{"compound": "AlB2-type magnesium diboride", "method": "DFT-LDA", "lowest optical-branch frequency at the BZ center (negative for an imaginary mode) [cm-1]": 347.7}
{"compound": "NbMo₅", "space_group": "Cmmm, no. 65", "method": "DFT (PBEsol)", "lowest optical-branch frequency at the BZ center (negative for an imaginary mode) [cm-1]": 75.43}
{"compound": "silicon carbide (SiC)", "space_group": "P3m1, no. 156", "system": "at a pressure of 5 GPa", "method": "DFT (PBEsol)", "lowest optical-branch frequency at the BZ center (negative for an imaginary mode) [cm-1]": 163.3, "lattice thermal conductivity at 300 K, averaged over x, y and z [W/m·K]": 464.1, "lattice thermal conductivity perpendicular to the c axis at 300 K [W/m·K]": 499.0, "c-axis phonon thermal conductivity κ_ph at T = 300 K [W/m·K]": 394.2, "κ_l,avg (300 K, no isotope scattering) [W/m·K]": 530.5, "measured": "SiC (4H, P63mc): thermal conductivity = 4.9 W/(cm K), or 490 W/(m K) (very high purity, lightly n-type); SiC (4H, P63mc) at ambient pressure: thermal conductivity = 345 W/(m K) (single crystal, along c, 300 K, semi-insulating); SiC (hexagonal α, P63mc) at ambient pressure: thermal conductivity = 490 W/(m K) (single crystal, in the basal plane, 298 K)"}
{"compound": "ScGaAlN₃", "space_group": "I4mm, no. 107", "system": "strained +3% in shear between [110] and [001]", "method": "DFT (PBEsol)", "lowest optical-branch frequency at the BZ center (negative for an imaginary mode) [cm-1]": 136.5, "lattice thermal conductivity at 300 K, averaged over x, y and z [W/m·K]": 5.089, "lattice thermal conductivity perpendicular to the c axis at 300 K [W/m·K]": 5.952, "c-axis phonon thermal conductivity κ_ph at T = 300 K [W/m·K]": 3.362, "κ_l,avg (300 K, no isotope scattering) [W/m·K]": 5.095}
{"compound": "Li₂NbSbSe₆", "space_group": "R3̄, no. 148", "method": "DFT (PBE)", "lowest optical-branch frequency at the BZ center (negative for an imaginary mode) [cm-1]": -67.75}
{"compound": "MgZnO₂", "space_group": "R3m, no. 160", "system": "(0001) plane strained biaxially by +1.5%, remaining dimensions unchanged", "method": "PET-MAD-S 1.6 (machine-learned potential)", "lowest optical-branch frequency at the BZ center (negative for an imaginary mode) [cm-1]": 126.4}
{"compound": "LiAlGe", "space_group": "P4/nmm, no. 129", "method": "DFT (PBEsol)", "lowest optical-branch frequency at the BZ center (negative for an imaginary mode) [cm-1]": 76.34}
{"compound": "orthorhombic calcium bromide", "method": "PET-OMAD-S (machine-learned potential)", "lowest optical-branch frequency at the BZ center (negative for an imaginary mode) [cm-1]": 35.33}
{"compound": "YPtAs", "space_group": "F4̄3m, no. 216", "method": "DFT (PBEsol)", "lowest optical-branch frequency at the BZ center (negative for an imaginary mode) [cm-1]": 124.0}
{"compound": "hafnium diphosphide (HfP₂)", "space_group": "P6/mmm, no. 191", "method": "DFT (PBE)", "lowest optical-branch frequency at the BZ center (negative for an imaginary mode) [cm-1]": 75.33}
{"compound": "CaPb3", "space_group": "Pm-3m", "system": "on the lattice of LaPb3", "method": "DFT (PBE)", "lowest optical-branch frequency at the BZ center (negative for an imaginary mode) [cm-1]": 32.73}
{"compound": "cubic potassium tantalate", "method": "DFT (PBEsol)", "remark": "doubtful", "lowest optical-branch frequency at the BZ center (negative for an imaginary mode) [cm-1]": 80.93}
{"compound": "Cs₂HgSe", "space_group": "Fm3̄m, no. 225", "method": "PET-OMAD-S+D3(BJ) (machine-learned potential)", "lowest optical-branch frequency at the BZ center (negative for an imaginary mode) [cm-1]": 46.43}
{"compound": "rock-salt titanium carbide", "system": "strained +2.25% in shear between [110] and [001]", "method": "MACE-MPA-0 (machine-learned potential)", "lowest optical-branch frequency at the BZ center (negative for an imaginary mode) [cm-1]": 459.2}
{"compound": "CoAuAl2", "space_group": "Fm-3m", "method": "DFT (r2SCAN)", "lowest optical-branch frequency at the BZ center (negative for an imaginary mode) [cm-1]": 110.9}
{"compound": "NbMo₃", "space_group": "P4/mmm, no. 123", "method": "DFT (PBEsol)", "lowest optical-branch frequency at the BZ center (negative for an imaginary mode) [cm-1]": 170.0, "basal-plane resistivity due to electron-phonon scattering at 300 K [μΩ·cm]": 4.381, "phonon-limited resistivity along the c axis at 300 K [μΩ·cm]": 4.617, "λ_e-ph": 0.276, "electronic mean free path ℓ at 300 K [nm]": 18.26}
{"compound": "MoTiN2", "space_group": "R3m", "method": "PET-MAD-S 1.6 (machine-learned potential)", "lowest optical-branch frequency at the BZ center (negative for an imaginary mode) [cm-1]": 117.7}
{"compound": "perovskite KNiF3", "space_group": "Pm-3m", "system": "-0.8% biaxial strain in the (001) plane", "method": "CHGNet 0.3.0+D3(BJ) (machine-learned potential)", "lowest optical-branch frequency at the BZ center (negative for an imaginary mode) [cm-1]": 118.6}
{"compound": "CoCuAl₂", "space_group": "Fm3̄m, no. 225", "method": "DFT (r2SCAN)", "lowest optical-branch frequency at the BZ center (negative for an imaginary mode) [cm-1]": 165.2, "λ_e-ph": 0.356, "electronic mean free path ℓ at 300 K [nm]": 10.86}
{"compound": "zinc-blende CdSe", "space_group": "F-43m", "system": "+2.4% biaxial strain in the (111) plane", "method": "DFT (PBEsol)", "lowest optical-branch frequency at the BZ center (negative for an imaginary mode) [cm-1]": 158.8, "lattice thermal conductivity at 300 K, averaged over x, y and z [W/m·K]": 8.721, "lattice thermal conductivity perpendicular to the c axis at 300 K [W/m·K]": 8.881, "c-axis phonon thermal conductivity κ_ph at T = 300 K [W/m·K]": 8.400, "κ_l,avg (300 K, no isotope scattering) [W/m·K]": 8.973, "measured": "CdSe (hexagonal, P63mc): thermal conductivity = 6.9 W/(m K) (single crystal, along c, undoped); unstrained CdSe (hexagonal, point group 6mm, P63mc): thermal conductivity = 6.2 W/(m K) (single crystal, in the basal plane, 293 K); unstrained CdSe (wurtzite, P63mc): thermal conductivity = 0.09 W/(cm K) (300 K)"}
{"compound": "tetragonal CsAuCl₃ perovskite", "method": "DFT (PBEsol)", "lowest optical-branch frequency at the BZ center (negative for an imaginary mode) [cm-1]": 37.63}
{"compound": "fluorite-type lanthanum dihydride", "space_group": "Fm3̄m, no. 225", "system": "+0.5% (001) biaxial strain", "method": "DFT (PBEsol)", "lowest optical-branch frequency at the BZ center (negative for an imaginary mode) [cm-1]": 832.9, "basal-plane resistivity due to electron-phonon scattering at 300 K [μΩ·cm]": 16.61, "phonon-limited resistivity along the c axis at 300 K [μΩ·cm]": 16.06, "λ_e-ph": 0.197, "electronic mean free path ℓ at 300 K [nm]": 10.47, "measured": "unstrained LaH2 (Fm-3m): resistivity = 30 μΩ cm (295 K)"}
{"compound": "ScInN₂", "space_group": "P4/mmm, no. 123", "method": "PET-MAD-S 1.6 (machine-learned potential)", "lowest optical-branch frequency at the BZ center (negative for an imaginary mode) [cm-1]": 169.3}
{"compound": "TaVN₂", "space_group": "P6̄m2, no. 187", "method": "DFT (r2SCAN)", "lowest optical-branch frequency at the BZ center (negative for an imaginary mode) [cm-1]": 223.7}
{"compound": "hexagonal Na3Sb", "space_group": "P63/mmc", "system": "-1% biaxial strain in the (0001) plane", "method": "DFT (PBEsol)", "lowest optical-branch frequency at the BZ center (negative for an imaginary mode) [cm-1]": 45.63}
{"compound": "In₂AsSb", "space_group": "P4̄m2, no. 115", "system": "at a pressure of 1.5 GPa", "method": "DFT (PBE)", "lowest optical-branch frequency at the BZ center (negative for an imaginary mode) [cm-1]": 40.05}
{"compound": "BiSbSe3", "system": "sheet, +4% biaxial strain in its plane", "method": "rev-vdW-DF2", "lowest optical-branch frequency at the BZ center (negative for an imaginary mode) [cm-1]": 42.28}
{"compound": "CuI", "space_group": "Cmcm", "method": "DFT (PBEsol)", "lowest optical-branch frequency at the BZ center (negative for an imaginary mode) [cm-1]": -45.49}
{"compound": "L12 scandium trialuminide", "space_group": "Pm3̄m, no. 221", "system": "at a pressure of 2.5 GPa", "method": "DFT (PBEsol)", "lowest optical-branch frequency at the BZ center (negative for an imaginary mode) [cm-1]": 251.6, "λ_e-ph": 0.182, "electronic mean free path ℓ at 300 K [nm]": 24.16}
{"compound": "NaCaAs", "space_group": "P4/nmm", "method": "DFT (PBEsol)", "lowest optical-branch frequency at the BZ center (negative for an imaginary mode) [cm-1]": -50.34}
{"compound": "ZnCSe₃", "space_group": "R3̄c, no. 167", "method": "MACE-MPA-0+D3(BJ) (machine-learned potential)", "lowest optical-branch frequency at the BZ center (negative for an imaginary mode) [cm-1]": -30.73}
{"compound": "tungsten disulfide (WS₂)", "space_group": "P6₃/mmc, no. 194", "system": "+1.2% (0001) biaxial strain", "method": "PET-MAD-S 1.6+D3(BJ) (machine-learned potential)", "lowest optical-branch frequency at the BZ center (negative for an imaginary mode) [cm-1]": 27.43}